Computed values

r2SCAN+rVV10 predicts that TlCeCuSe3 in Cmcm has a hole mass (along a) of 1.2 m_e, a hole mass (along b) of 1.8 m_e and a hole mass (along c) of 5.2 m_e.
SevenNet-0 (machine-learned potential) predicts that tetragonal Co8Ir in I4/mmm has a lowest optical phonon at the zone centre (negative if imaginary) of 110.5 cm⁻¹.
r2SCAN+D3(BJ)-ATM+SOC predicts that the (0 1 0) facet of monoclinic HgCu2GeSSe3 in Cm (16.1 Å film) (remark: doubtful: it includes the strain energy of another functional's geometry) has a surface energy of 0.60 J/m².
Boltzmann equation in the hybrid HSE06 predicts that Ba2CuO3 in Immm has a share of the lattice thermal conductivity that is tunnelling between modes at 300 K by the Boltzmann equation in HSE06 of 4.46 % and a mean width of the phonons, as a share of their frequency, in HSE06 at 300 K of 3.3 %.
r2SCAN+rVV10 predicts that BiVO4(11-1) (C2/c) grown on CaWO4(101) (I41/a), coincidence cell 2 has a work of separation of 1.48 J/m², a shortest distance across of 2.41 Å and an interface dipole of 0.639 eV.
r2SCAN+U gives rhombohedral Mn2ZnMgO6 in R3 (remark: without LO-TO splitting) a top optical phonon of 684 cm⁻¹.
r2SCAN gives cubic CoFeZr2 in Fm-3m an elastic constant (C11) of 246 GPa, an elastic constant (C12) of 75.4 GPa and an elastic constant (C44) of 54.1 GPa.
r2SCAN gives the (1 0 1) facet of tetragonal Cu2SrGe2 in I4/mmm (Sr-terminated, with Cu beneath) a work function of 1.88 eV.
diffusion Monte Carlo on cohesion (with LDA's fixed nodes) predicts that rhombohedral Mg3Na2F8 in R-3m has a cohesive energy by diffusion Monte Carlo of 4.67 eV per atom.
r2SCAN predicts that the (1 0 0) facet of tetragonal MnCuTeO6 in P42nm (terminated by 3 O, with CuMnTe beneath) has a tensile surface stress averaged over directions of 1.6 N/m.
r2SCAN gives tetragonal RhRuZrSc in P4mm an interband ε2 (0.5 eV) of 70, an interband ε2 (0.75 eV) of 48, an interband ε2 (1 eV) of 41, an interband ε2 (1.25 eV) of 35, an interband ε2 (1.5 eV) of 27 and an interband ε2 (2 eV) of 16.
r2SCAN gives hexagonal Zn2Ni6Ge in P-62m a states at the Fermi level per eV per atom of its element (Ni 3d) of 0.85, a states at the Fermi level per eV per atom of its element (Zn 3d) of 0.016, a states at the Fermi level per eV per atom of its element (Ge 4s) of 0.10 and a states at the Fermi level per eV per atom of its element (Ge 4p) of 0.26.
r2SCAN predicts that tetragonal Mg4Ca3 in I4/mmm has a resistivity times mean free path along worst axis of 16.0 ×10⁻¹⁶ Ω m².
HSE06 gives hexagonal Al2ScB6 in P6/mmm a lowest optical phonon at the zone centre (negative if imaginary) of 232.2 cm⁻¹.
r2SCAN gives the (1 0 -1) facet of monoclinic Na2Ba2B10O19H2 in C2 (terminated by OH (out of BOH), with O, BaBO2, B, B (out of BOH) and BO2 beneath) a calculated gap at face of 4.29 eV.
r2SCAN gives orthorhombic NiSc4Ge8 in Pmm2 a unscreened plasma energy of free electrons of 4.14 eV, a least unscreened plasma energy over polarisations of 2.07 eV, a lowest plasmon of 16.59 eV, a sunlight absorbed by an opaque piece of 40 %, a daylight through a 10 nm film of 21 % and a width of hyperbolic range of 0.00 eV.
r2SCAN gives cubic Al20Cr2Ho in Fd-3m an electrons per atom (filled shells, Ho 5d) of 2.6, a band centre from the Fermi level (filled shells, Ho 5d) of -3.06 eV, an electrons per atom (filled shells, Cr 3d) of 5.6, a band centre from the Fermi level (filled shells, Cr 3d) of -2.26 eV, an electrons per atom (filled shells, Al 3p) of 2.1 and a band centre from the Fermi level (filled shells, Al 3p) of -4.44 eV.
r2SCAN predicts that orthorhombic PtFe2 in Pnma has a states at Fermi level with spin-orbit coupling of 0.55 per eV per atom and a cohesive energy with spin-orbit coupling of 4.99 eV/atom.
r2SCAN+rVV10 predicts that a-Ga-In-Sn-O (cation ratio Ga:In:Sn = 56:34:10) (remark: a learned potential made the glass) has a density of 6.066 g/cm³, a Young's modulus of 117.251 GPa, a mean coordination of the cations of 5.147, a mean bond length of 2.016 Å and a formation energy of -1.904 eV/atom.
r2SCAN gives CuSnF6 in P-1 a bulk over shear modulus of 1.19, a longitudinal sound speed of 3.53 km/s, a transverse sound speed of 2.22 km/s, a mean sound speed of 2.44 km/s, a Debye temperature of 309 K and a minimum lattice thermal conductivity of 0.80 W/(m K).
PBEsol predicts that Cs3K3BrCl2I3 in Cm has a transverse speed of sound in a polycrystal of 1.340 km/s and an elastic Debye temperature of 127.4 K.
r2SCAN predicts that orthorhombic SnAg3Ca2 in Fmmm has a unscreened plasma energy of free electrons of 3.90 eV, a least unscreened plasma energy over polarisations of 3.45 eV, a lowest plasmon of 10.51 eV, a plasmonic quality −ε1/ε2 at 633 nm of 0.55, a sunlight absorbed by an opaque piece of 35 % and a daylight through a 10 nm film of 36 %.
r2SCAN predicts that monoclinic IrSm3O7 in Pm has a sizes of spin moments without 4f moments (with spin-orbit coupling, Ir) of 0.70 μB and a net spin moment without 4f moments (with spin-orbit coupling) of 0.07 μB per formula unit.
r2SCAN gives Ti3AuIn2 in P4/mmm an interband ε2 (3 eV) of 12 and an interband ε2 (5 eV) of 15.
r2SCAN gives tetragonal Mg2AgRbF6 in P4/mmm a r2SCAN gap without the coupling of 3.81 eV.
r2SCAN predicts that orthorhombic Cu2SiSe2S in Cmc21 has a mean Bader charge (Cu) of 0.46 e, a mean Bader charge (Si) of 2.26 e, a mean Bader charge (Se) of -0.96 e and a mean Bader charge (S) of -1.26 e.
r2SCAN predicts that Cr3IrN in Pm-3m has a reflectance (450 nm) of 57 %, a reflectance (550 nm) of 57 %, a reflectance (633 nm) of 53 % and a reflectance (650 nm) of 53 %.
r2SCAN gives Zr2Co in I4/mcm a shear modulus of 28.2 GPa, a Young's modulus of 77.7 GPa, a Poisson ratio of 0.38, a density of 7.18 g/cm³, a hydrostatic bulk modulus of 107 GPa and a universal anisotropy index of 3.0. When Zr2Co (I4/mcm) is measured, the bulk modulus is 100 GPa (tetragonal CuAl2-type, 303 K, high-pressure synchrotron XRD).
r2SCAN predicts that Sr2NiSi3 in Fmmm has a states at the Fermi level per eV per atom of its element (Sr 4d) of 0.32, a states at the Fermi level per eV per atom of its element (Ni 3d) of 0.56 and a states at the Fermi level per eV per atom of its element (Si 3p) of 0.34.
rVV10 gives chalcopyrite AGSe an isotropic shear modulus of 14.7 GPa, an isotropic Young's modulus of 40.3 GPa, an isotropic Poisson's ratio of 0.367, an elastic constant C11 of 66.2 GPa, an elastic constant C12 of 43.7 GPa and an elastic constant C13 of 44.0 GPa. In the lab, it shows a C11 of 80.1 GPa (inelastic neutron scattering), a C12 of 51.6 GPa (inelastic neutron scattering) and a C13 of 52.6 GPa (inelastic neutron scattering).
r2SCAN+rVV10 gives tetragonal AlAg2BaTe4 in I-42m a nearest neighbours (Al–Te) of 2.61 Å, a nearest neighbours (Ag–Te) of 2.83 Å and a nearest neighbours (Ba–Te) of 3.53 Å.
r2SCAN predicts that In2Nb3Cl9 in C2/m has a mean Bader basin volume (In) of 32.8 Å³, a mean Bader basin volume (Nb) of 13.8 Å³ and a mean Bader basin volume (Cl) of 28.3 Å³.